Compound	Symmetry	Case	Method	Remark	Result	experimental value
BTe	P-3m1	-	evGW0@r²SCAN	-	calculated smallest direct gap 3.637 eV	-
BaPd₂Zn₂	Fddd	-	r2SCAN	-	elastic constant (C44) 20.4 GPa; elastic constant (C55) 19.6 GPa	-
AlCaLa	P6₃/mmc	-	r2SCAN	-	elastic constant (C11) 80.6 GPa; elastic constant (C12) 31.0 GPa; elastic constant (C13) 11.8 GPa; elastic constant (C33) 86.6 GPa; elastic constant (C44) 28.0 GPa	-
ZnInGaO4	R3m	B on Zn's site	r²SCAN with HSE06 band edges	further charges may be stable	transition level below conduction band (+1/0) 0.03 eV	-
BiPd₂Te₂	P6₃/mmc	-	r²SCAN+rVV10	-	shear modulus 22.3 GPa; Young's modulus 59.4 GPa; Poisson ratio 0.33; density 9.44 g/cm³; hydrostatic bulk modulus 57.6 GPa; universal anisotropy index 0.41	-
Au₃Ta	Pmmn	-	r2SCAN	-	absorption of a small sphere in water (400 to 700 nm) 14 μm²/μm³; absorption of a small sphere in water (700 to 1350 nm) 4.4 μm²/μm³	-
Mo₄Nb₂Si₅	Ibam	-	r2SCAN	-	field gradient Vzz (Nb) 2.04 ×10²¹ V/m²; field gradient's asymmetry (Nb) 0.33; quadrupole coupling size (Nb) 15.8 MHz; highest NQR line (Nb) 2.61 MHz	-
cubic O₆Pb₂ScTa	Fm-3m	-	HSE06	-	lattice constant a 8.130 Å; density 9.100 g/cm³; mean distance to the nearest neighbour 2.169 Å	a = 8.136 Å (powder X-ray diffraction)
SbNH3F6	C2/c	-	r²SCAN+rVV10 shifted to the HSE06 gap	-	refractive index at long wavelengths 1.46; electronic permittivity 2.14; refractive index at 589 nm 1.47; birefringence at long wavelengths 0.005; birefringence at 589 nm 0.006; Abbe number 89	-
MgMoO₆Te	P2₁2₁2	-	r²SCAN+rVV10 and r²SCAN	-	largest longitudinal e 0.05 C/m²; largest longitudinal d 0.7 pC/N; largest shear d 4.0 pC/N; size of hydrostatic d 0.0 pC/N; largest longitudinal g 5.5 mV m/N; largest thickness coupling k2 0.0 %	-
AlAs₀.₆₈₇₅P₀.₃₁₂₅/AlAs₀.₅₆₂₅P₀.₄₃₇₅ interface on Al₀.₉₃₇₅Ga₀.₀₆₂₅P(110)	-	-	HSE06 + spin-orbit coupling	-	electron barrier from the first layer into the second 0.004 eV; hole barrier from the first layer into the second 0.097 eV; calculated first layer's gap 1.649 eV; calculated second layer's gap 1.751 eV	-
As₂BaZn₂	P-3m1	-	HSE06	-	calculated least direct gap 1.04 eV; calculated band gap with spin-orbit coupling 0.86 eV	As2BaZn2 (tetragonal ThCr2Si2-type (beta), I4/mmm): band gap 0.23 eV (ceramic, four-probe dc conductivity)
CNa₄O₄	P1	-	r2SCAN	-	nearest neighbours (C–O) 1.29 Å; nearest neighbours (Na–O) 2.18 Å	-
Ag₃BaY₂	P4/mmm	-	r2SCAN	-	field gradient Vzz (Ba) -12.5 ×10²¹ V/m²; field gradient's asymmetry (Ba) 0.00; quadrupole coupling size (Ba) 71.6 MHz; highest NQR line (Ba) 35.8 MHz; field gradient Vzz (Y) 3.19 ×10²¹ V/m²; field gradient's asymmetry (Y) 0.00	-
R-3m RbTmO2(10-11) on P-4m2 Si3Ge(210) [diamond structure (310)]	-	-	r²SCAN+rVV10	-	work of separation 1.47 J/m²; shortest distance across 1.67 Å; interface dipole -4.95 eV	-
GdCuSnTe3	Cmcm	-	r²SCAN+rVV10	-	energy above hull 47 meV/atom; cohesive energy 3.99 eV/atom; density 7.02 g/cm³; formation energy with spin-orbit coupling -0.742 eV/atom	-
gamma-Ni₃₁Si₁₂	-	-	r2SCAN	-	colour CIELAB (L*) 79; colour CIELAB (a*) 0.00; colour CIELAB (b*) 8; colour CIELAB (C*) 8	-
Ni3GaC	Pm-3m	-	SOGGA	-	volume 10.3 Å³ per atom	-
BaLa₂Mn₃O₉	P-3c1	-	r²SCAN+U	-	electrons per atom (filled shells, Mn 3d) 4.9; band centre from the Fermi level (filled shells, Mn 3d) -4.41 eV; electrons per atom (filled shells, O 2p) 5.0; band centre from the Fermi level (filled shells, O 2p) -3.62 eV	-
As₃SSc₆Se₂	C2/m	-	r2SCAN	-	interband ε2 (0.5 eV) 8.3; interband ε2 (0.75 eV) 3.3; interband ε2 (1 eV) 2.1; interband ε2 (1.25 eV) 1.5; interband ε2 (1.5 eV) 2.3; interband ε2 (2 eV) 5.0	-
WRh2Ni	I4/mmm	-	PET-OMat-S (machine-learned potential)	-	elastic constant C44 156.2 GPa; highest zone-centre vibration of the computed cell 228.4 cm⁻¹; Poisson's ratio (Hill average) 0.300; longitudinal speed of sound in a polycrystal 5.659 km/s; transverse speed of sound in a polycrystal 3.025 km/s; elastic Debye temperature 420.7 K	-
S₂Se₃SnY₆	C2/m	-	r2SCAN	-	shear modulus 45.8 GPa; Young's modulus 115 GPa; Poisson ratio 0.25; density 5.46 g/cm³; hydrostatic bulk modulus 77.9 GPa; universal anisotropy index 1.3	-
AgCuGeHgS₄	I-4	lithium incorporated on the mercury sublattice	r²SCAN with HSE06 band edges	-	transition level above valence band (0/-1) 0.04 eV; transition level below conduction band (0/-1) 0.99 eV	-
Cl₃CsNi(11-20) surface	P6₃/mmc	terminated by Cl over CsNiCl, from the bulk band edges	HSE06	-	surface ionization energy 7.72 eV	-
Ba₂Na₃PaSe₆	C2/m	-	r²SCAN+rVV10	-	formation energy -1.79 eV per atom	-
Pr2IrSi2	C2/m	-	r2SCAN	-	density 7.98 g/cm³; energy above competing phases 39 meV/atom; states at Fermi level 0.37 per eV per atom	-
Ga₆MgZr	P4/mmm	-	PBEsol	-	elastic constant C33 139.2 GPa; elastic constant C44 37.49 GPa; Poisson's ratio (Hill average) 0.300; longitudinal speed of sound in a polycrystal 4.489 km/s; transverse speed of sound in a polycrystal 2.398 km/s; elastic Debye temperature 310.2 K	-
CuPd₂Pt₉	P4/mmm	-	r2SCAN	-	plasma frequency 5.70 eV; rms Fermi velocity 3.61 ×10⁵ m/s; resistivity times mean free path 6.70 ×10⁻¹⁶ Ω m²; lowest plasma frequency 5.19 eV; highest plasma frequency 5.94 eV; resistivity times mean free path along best axis 6.19 ×10⁻¹⁶ Ω m²	-
MgO₄V₂	I4₁/amd	tantalum incorporated on the vanadium sublattice, 1 in 8	HSE06	-	net spin moment of the cell 2 μB; largest spin moment on one atom 2.214 μB	-
Ba6Se3I2	C2/m	-	r²SCAN+rVV10	-	electrons outside the atoms per formula unit 0.60	-
LaPd2Sn2	C2/m	-	r2SCAN	-	formation energy -0.83 eV per atom	-
MgGa2GeO6	R3	on the lattice of MgGa2SnO6	PBEsol	-	lowest optical phonon at the zone centre (negative if imaginary) 143.9 cm⁻¹; mean electronic relative permittivity 4.364; long-wavelength refractive index (mean over directions) 2.089; birefringence (extraordinary less ordinary index) -0.034	-